Q: What does r2SCAN+rVV10 give for Ca12P6N [R-3]?
A: The electric field gradient (EFG) V_zz at phosphorus nuclei is -1.98 ×10²¹ V/m², the electric field gradient (EFG) V_zz at nitrogen nuclei is 1.32 ×10²¹ V/m², the η_Q(N) is 0.00, the magnitude of the N quadrupole coupling constant is 0.654 MHz and the highest pure quadrupole resonance frequency of nitrogen is 0.490 MHz.

When C4H18Cl4MnN8O4 (P21/c) is measured, the volume is 10.54 Å³/atom (293 K, diffraction).
Task: estimate the r2SCAN+rVV10 result for C4H18Cl4MnN8O4 [P21/c].
Answer: atomic volume 10 A^3/atom

Task: estimate the DFT-r2SCAN result for AgCuCdSiTe4 [I-4, tetragonal].
Answer: E_f -0.2 eV per atom

Task: estimate the DFT-r2SCAN result for SrCu2Ga [R-3m, rhombohedral].
Answer: orbital-resolved DOS at E_F for Sr 4d (eV⁻¹ per Sr atom) 0.50, orbital-resolved DOS at E_F for Cu 3d (eV⁻¹ per Cu atom) 0.14, orbital-resolved DOS at E_F for Ga 4s (eV⁻¹ per Ga atom) 0.037 and orbital-resolved DOS at E_F for Ga 4p (eV⁻¹ per Ga atom) 0.75